Simulation summary

In experiments on CuSiO3 (dehydrated dioptase, R-3), the band gap is 3.52 eV (powder, 300 K, UV-VIS reflectance). At the LDA+U level, CuSiO3 (space group Pmma) (remark: not the ground state) shows a calculated band gap of 1.64 eV.
According to r2SCAN meta-GGA, Li substituting for Ga neighboring an O vacancy in beta-Ga<sub>2</sub>O<sub>3</sub> (space group C2/m) has a metastable transition level above valence band (-1/-2) of 2.01 eV.
According to r2SCAN+rVV10, Imm2 Cu2GeTe3(010) on P41212 TeO2(101) has a shortest distance across of 1.96 Å and an interface dipole of 0.17 eV.
At the r2SCAN+U level, MgZnMoO<sub>4</sub> (space group Imma) shows a volume of 11.2 Å³/atom.
At the r2SCAN+U level, Ba<sub>2</sub>Co(AsO<sub>4</sub>)<sub>2</sub> (space group P-1) shows an elastic constant (C44) of 16.9 GPa, an elastic constant (C55) of 21.2 GPa, an elastic constant (C66) of 34.9 GPa, an elastic constant (C14) of 5.8 GPa, an elastic constant (C15) of -3.4 GPa and an elastic constant (C16) of -9.8 GPa.
According to HSE06+SOC, holes in hexagonal perovskite Ba<sub>5</sub>Nb<sub>4</sub>O<sub>15</sub> has a Seebeck coefficient at 900 K (doping 1e+18 per cm³) of 836 μV/K, a Seebeck coefficient at 900 K (doping 1e+19 per cm³) of 638 μV/K, a Seebeck coefficient at 900 K (doping 1e+20 per cm³) of 440 μV/K and a Seebeck coefficient at 900 K (doping 1e+21 per cm³) of 240 μV/K.
According to DFT-LDA, IrNiRhAl4 (space group Amm2) has a density of states within about 0.4 eV of the Fermi level of 0.396 states/eV per atom.
According to r2SCAN+rVV10, aluminum (001) on corundum-structured alumina (0001) has a spacing of 2.10 Å.
According to r2SCAN meta-GGA, LaPd<sub>6</sub>Sb<sub>4</sub> (space group P-6m2) has a width of hyperbolic range of 0.00 eV and a mean interband ε2 from 800 to 2500 nm of 43.
At the HISS level, Zn7Al (space group Fm-3m) shows a calculated band gap of 0.00 eV.
At the HSE06 hybrid DFT level, monoclinic BaBiO<sub>3</sub> (space group C2/m) (+3% strain along the [001] axis, no transverse cell relaxation) shows a mean distance to the nearest neighbour of 2.270 Å, a shortest distance from O to its first shell of neighbours of 2.114 Å and a longest distance from O to its first shell of neighbours of 2.344 Å.
According to r2SCAN shifted to the HSE06 gap, BiPtScO6 (space group P42nm) has a calculated onset above band gap of 0.74 eV, an onset of direct absorption at 10 per μm of 2.62 eV, a direct absorption at 589 nm of 0.72 per μm and an efficiency of an ideal solar cell 0.5 μm thick by direct absorption of 14.4 %.
At the r2SCAN+DMFT at 600 K with a fixed double counting level, CoZn (space group R-3m) shows a magnetic ions' share of the states at the poorer edge of the gap by DMFT, taken as 0 if there is no gap or a wide band sets it of 0.00 %.
At the r2SCAN+rVV10 level, RbLiHfSe<sub>3</sub> (space group P2<sub>1</sub>/m) shows an energy above hull of 0.0 meV/atom, a cohesive energy of 4.43 eV/atom, a density of 5.30 g/cm³ and a formation energy with spin-orbit coupling of -1.553 eV/atom.
At the r2SCAN meta-GGA level, KMnOsO<sub>6</sub> (space group P312) shows a nearest neighbours (Mn–O) of 1.88 Å, a nearest neighbours (Os–O) of 1.88 Å and a nearest neighbours (K–O) of 2.75 Å.
At the r2SCAN shifted to the HSE06 gap level, Na<sub>4</sub>AgAuAs<sub>2</sub> (space group C2/m) shows a refractive index at long wavelengths of 3.27, an electronic permittivity of 10.7, a refractive index at 589 nm of 3.13, a birefringence at long wavelengths of 1.131, a birefringence at 589 nm of 1.975 and an onset of direct absorption at 1 per μm of 1.31 eV.